First-principles data

[r²SCAN0] alpha-Ti₃SiC₂: average volume per atom = 11.8 Å³ per atom; vs expt.: volume 12.06 Å³/atom (diffraction)
[r²SCAN+rVV10] C10H11NO3S (space group P-1): energy separation between the two highest valence bands = 0.01 eV
[r²SCAN] IrPd₃Al₄ (space group #123): g(EF) = 0.28 per eV per atom
[r²SCAN] V₂CrCo (space group #123): theoretical band-gap energy = 0.00 eV
[r²SCAN+U] MgVO(PO4) (space group P-1): elastic constant C45 = 9.9 GPa, elastic constant C46 = 18.4 GPa, elastic constant C56 = 21.9 GPa
[r²SCAN+rVV10] Cs₃Ag₃As₂ (space group #166): energy above the hull (EAH) = 0.0 meV atom⁻¹, cohesive energy (E_coh) = 2.69 eV/atom, density = 5.63 g/cc
[r²SCAN] Sc₂AuAl (space group #123): EFG tensor eigenvalue Vzz for Sc = -1.62 ×10²¹ V/m², ηQ(Sc) = 0.86, size of the Sc NMR quadrupolar coupling CQ = 8.60 MHz, max. NQR freq. (Sc) = 1.70 MHz, EFG tensor eigenvalue Vzz for Al = -1.58 ×10²¹ V/m², ηQ(Al) = 0.00
[r²SCAN+rVV10] CsGaS₃ (space group #14): theoretical band-gap energy = 2.85 eV; vs expt.: band gap 2.78 eV (powder, optical absorption edge)
[PBEsol] La₂AlInO₆ (space group #148): formation energy from the elements = -2.99 eV/atom
[r²SCAN+U+rVV10] KLiFe2Br8 (space group P-3): electron density-of-states effective mass = 15 mₑ, conduction band effective density of states Nc at 300 K = 1.5e+21 per cm³, energy separation to the next conduction band of the same spin = 0.00 eV, hole effective mass mp* = 4.2 mₑ, valence band DOS mass = 5.8 mₑ, hole effective density of states (Nv) at 300 K = 3.5e+20 per cm³
[GAM] Co3Pt3Ni (space group R3m) (remark: doubtful: it includes the strain energy of another functional's geometry): formation energy from the elements = 0.04 eV/atom
[a dielectric-dependent hybrid with spin–orbit coupling] LaIn0.75Sc0.25O3/Bi0.5La0.5InO3 heterojunction on a (001) Bi0.5La0.5InO3 substrate (remark: this method failed a lab check: barrier for electrons): CBO (Bi0.5La0.5InO3 relative to LaIn0.75Sc0.25O3) = -0.974 eV
[r²SCAN with spin–orbit coupling] Au₃AsS₃ (space group #161), electron carriers: maximum S²σ/τ at 300 K = 17 ×10¹⁰ W/(m K² s), maximum S²σ/τ at 600 K = 35 ×10¹⁰ W/(m K² s), maximum S²σ/τ at 900 K = 45 ×10¹⁰ W/(m K² s)
[r²SCAN] AgGaP₂O₇ (space group #14): Ag 4d PDOS per atom integrated over occupied states = 10, centroid of the occupied Ag 4d PDOS (E_VBM = 0) = -0.77 eV, Ga 4s PDOS per atom integrated over occupied states = 0.5, centroid of the occupied Ga 4s PDOS (E_VBM = 0) = -8.23 eV, Ga 4p PDOS per atom integrated over occupied states = 0.8, centroid of the occupied Ga 4p PDOS (E_VBM = 0) = -6.01 eV
[r²SCAN shifted to the HSE06 gap] Rb₄PaNp₃O₁₂ (space group #12): refractive index along the b axis at 589 nm = 2.02, refractive index (589 nm, 3° from c) = 2.05, refractive index nearly perpendicular to (100) at a wavelength of 589 nm = 2.10
[GAM] Ba3RaPd2O6 (space group C2) (remark: doubtful: the cell and its end members may not have kept one structure): ΔE_mix vs. Immm Ra₂PdO₃ and Immm Ba₂PdO₃ = 2.089 meV atom⁻¹
[r²SCAN] Nb4MoFe (space group P4/mmm): elastic shear modulus = 63.5 GPa, modulus of elasticity in tension = 171 GPa, ν = 0.35, density = 8.77 g/cc, bulk modulus (K) = 189 GPa, universal anisotropy = 0.28
[r²SCAN] Zr5PdIn4 (space group P4/mmm): resistivity–mean free path product along the worst axis = 26.0 ×10⁻¹⁶ Ω m²
[r²SCAN] LuAu₃ (space group #59): formation energy from the elements = -0.74 eV/atom
[r²SCAN] CaCu₅In (space group #166) (remark: metallic, and in good metals electrons carry most of the heat): Pugh's ductility index (B/G) = 2.73, longitudinal wave velocity = 4.48 km s⁻¹, vt = 2.22 km s⁻¹, average speed of sound = 2.50 km s⁻¹, Debye temp. = 298 K, minimal lattice thermal conductivity (k_min) = 0.80 W/(m·K)
[r²SCAN] Ni6Cu3Zn (space group Cm): formation energy from the elements = 0.05 eV/atom
[HSE06 with spin–orbit coupling] AlP₀.₃₁₂₅As₀.₆₈₇₅/Al₀.₃₇₅In₀.₆₂₅P heterojunction on a (001) GaP₀.₈₁₂₅Sb₀.₁₈₇₅ substrate: CBO (Al0.375In0.625P relative to AlP0.3125As0.6875) = 0.171 eV, VBO (AlP0.3125As0.6875 relative to Al0.375In0.625P) = -0.077 eV, theoretical band gap of AlP0.3125As0.6875 = 1.947 eV, theoretical band gap of Al0.375In0.625P = 2.041 eV
[HSE06, of the electrons alone, at long wavelengths] Cu₂Ti₅Nb₄O₂₁ (space group #5): refractive index = 2.206, optical anisotropy Δn = 0.145
[HSE06] Ca₃NbO₄ (space group #13): average volume per atom = 12.6 Å³ per atom
[r²SCAN] La₂Ag₃Al (space group #8): plasma frequency = 2.80 eV, rms band velocity at the Fermi level = 3.42 ×10⁵ m/s, bulk resistivity × electron mean free path = 24.0 ×10⁻¹⁶ Ω m², ħω_p,min = 2.31 eV, Drude plasma energy (maximum over directions) = 3.09 eV, resistivity–mean free path product along the best axis = 20.6 ×10⁻¹⁶ Ω m²
[PBEsol] CaAs2S3O (space group Cm) (remark: without LO-TO splitting): top zone-centre optical mode = 646 cm^-1
[r²SCAN+rVV10] Ba₂(CN₂)BrCl (space group #8): bulk modulus B0 = 39 GPa
[r²SCAN] ScHfBi (space group #129): average volume per atom = 24.1 Å³ per atom
[r²SCAN] Ba₂Ni₂Ag (space group #71): optical reflectivity R at 450 nm = 52 %, optical reflectivity R at 550 nm = 50 %, optical reflectivity R at 633 nm = 49 %, optical reflectivity R at 650 nm = 49 %
[HSE06] a-Si–O (33.3 at.% Si and 66.7 at.% O), O interstitial, average over sites (remark: this method missed its lab check; a learned potential made the glass; HSE06 spreads holes too much in silica): vertical defect level above Ev, charge state +1 to 0 = 2.95 eV, vertical transition level (+1 → 0), depth below the conduction band minimum = 4.54 eV, vertical defect level above Ev, charge state -1 to 0 = 0.96 eV, vertical transition level (-1 → 0), depth below the conduction band minimum = 6.54 eV, vertical defect level above Ev, charge state -2 to -1 = 2.41 eV, vertical transition level (-2 → -1), depth below the conduction band minimum = 5.09 eV
[r²SCAN] Ba₂HgCu (space group #160): density = 5.495 g/cc, ⟨dNN⟩ = 3.085 Å, unit-cell edge length a = 4.707 Å, mean distance between the mercury site and the 3 closest atoms = 2.717 Å
[r²SCAN+rVV10] Ce₃IrI₃ (space group #214): PDOS(EF) of cerium 5d orbitals per eV per atom of Ce = 0.27, PDOS(EF) of cerium 4f orbitals per eV per atom of Ce = 0.080, PDOS(EF) of iridium 5d orbitals per eV per atom of Ir = 0.016, PDOS(EF) of iodine 5p orbitals per eV per atom of I = 0.014